Calculated properties

r2SCAN0 run on FeBiBa2S5 (No. 62) finished: local spin moment on Fe = 3.79 μB; vs experiment: ordered moment 3.78 μB (orthorhombic Pnma, for Fe, neutron powder diffraction)
BLYP run on hexagonal iron germanide finished: local spin moment on Fe = 1.58 μB; vs experiment: ordered moment 1.67 μB (hexagonal, for Fe, 4.2 K)
revPBE+D3 run on β-sodium ferrite finished: local spin moment on Fe = 3.25 μB; vs experiment: ordered moment 4.2 μB (β, for Fe, 290 K)
LAK run on rutile FeF2 (P42/mnm) finished: local spin moment on Fe = 3.44 μB; vs experiment: ordered moment 4.05 μB (for Fe, at a low temperature)